First-principles data

With DFT (r2SCAN), we obtain for F8PbSr3 (space group I4/mmm) a cell volume per atom of 16 Å³ per atom.
Calculations on BaPtSiSn2 (space group I4mm) with DFT (r2SCAN) yield a cell volume per atom of 24 Å³ per atom.
Calculations on Cd2Ge2PBi2As (space group P1) with DFT (r2SCAN) yield a cell volume per atom of 29 Å³ per atom.
Calculations on 6H-perovskite Ba3MgO9Sb2 with DFT (r2SCAN) yield a cell volume per atom of 14 Å³ per atom. Experiment gives Ba3MgO9Sb2 (P63/mmc) a volume of 14.21 Å³/atom (diffraction).
With DFT-PBEsol, we obtain for Hf7O16Ti (space group F-43m) a cell volume per atom of 11 Å³ per atom.
With DFT-PBEsol, we obtain for Al4CuGe2La (space group R-3m) a cell volume per atom of 19 Å³ per atom.
With r²SCAN+rVV10, we obtain for Ba2AuAs (space group Fm-3m) a cell volume per atom of 31 Å³ per atom.
With DFT-PBEsol, we obtain for AlCu2GaO4 (space group P-3m1) (-0.8% biaxial strain in the (0001) plane) a cell volume per atom of 10 Å³ per atom.